DFT-r2SCAN gives Pt₂Si₃ in #194 (uniaxial [112̄0] strain of +1%) a lattice constant c of 12.01 Å, a density ρ of 9.880 g/cm³, an average nearest-neighbor distance of 2.464 Å, a d_min(Si–first shell) of 2.420 Å, a largest Si–ligand distance in the first coordination shell of 2.745 Å and an average lateral strain of -0.380 %. Experimentally, Pt2Si3 (P63/mmc) has a = 3.841, c = 11.924 Å (film, X-ray diffraction).

DFT-r2SCAN predicts that GaNiTi in #189 (+0.5% biaxial strain parallel to (101̄0)) has a lattice constant c of 3.134 Å, a density ρ of 7.122 g/cm³, an average nearest-neighbor distance of 2.486 Å, a d_min(Ga–first shell) of 2.410 Å, a largest Ga–ligand distance in the first coordination shell of 2.487 Å and an ε_⊥ (normal to the (101̄0) plane) of -0.419 %. Experiment gives unstrained GaNiTi (P-62m) a = 6.798, c = 3.167 Å (diffraction).

DFT-HSE06 predicts that K₆AsBi in #187 (-0.5% biaxial strain parallel to (101̄0)) has a lattice constant c of 10.59 Å, a density ρ of 2.600 g/cm³, an average nearest-neighbor distance of 3.436 Å, a d_min(Bi–first shell) of 3.466 Å, a largest Bi–ligand distance in the first coordination shell of 3.973 Å and an ε_⊥ (normal to the (101̄0) plane) of 0.349 %.

DFT-r2SCAN gives 1T-PtTe₂ (-1.6% biaxial strain parallel to (0001)) (remark: doubtful) a lattice constant c of 5.736 Å and an ε_⊥ (normal to the (0001) plane) of 3.970 %. When unstrained PtTe2 (CdI2 type, P-3m1) is measured, a = 4.01, c = 5.201 Å.

DFT-r2SCAN predicts that In9GaPb2 in P4/mmm (+1% biaxial strain in the (010) plane) has a lattice constant c of 12.59 Å, a density ρ of 7.767 g/cm³ and an average nearest-neighbor distance of 3.243 Å.

DFT-r2SCAN predicts that Al₃Ir₂ in #194 (at 6 GPa) (remark: doubtful) has a lattice constant c of 12.81 Å.

DFT-PBEsol gives AlCuNiMo in #99 (-2% biaxial strain parallel to (100)) a lattice constant c of 6.741 Å, a density ρ of 8.210 g/cm³, an average nearest-neighbor distance of 2.494 Å, a d_min(Al–first shell) of 2.427 Å, a largest Al–ligand distance in the first coordination shell of 2.772 Å and an ε_⊥ (normal to the (100) plane) of 2.378 %.

r²SCAN+rVV10 gives SnO in #87 (+2.4% biaxial strain parallel to (100)) a lattice constant c of 3.338 Å, a density ρ of 5.174 g/cm³, an average nearest-neighbor distance of 2.101 Å, a d_min(O–first shell) of 2.099 Å, a largest O–ligand distance in the first coordination shell of 2.141 Å and an ε_⊥ (normal to the (100) plane) of -3.001 %. In the lab, unstrained SnO (tetragonal, PbO (red) type, P4/nmm) shows a density of 6.4 g/cm³ (X-ray).